First-principles data

compound, symmetry, system, theory, average volume per atom [Å3/atom], observed
CCoN2, "P63/mmc, no. 194", -3% isotropic strain within the (0001) plane, DFT (PBEsol), 8, -
C3H5NO2SZn, "P212121, no. 19", -, r2SCAN+rVV10, 9, "volume 9.63 Å³/atom (150 K, diffraction)"
InN6Sc2Y3, "Cmmm, no. 65", -, DFT (PBEsol), 13, -
BaLaNbO6Sr, "Cm, no. 8", -, DFT (r2SCAN), 16, -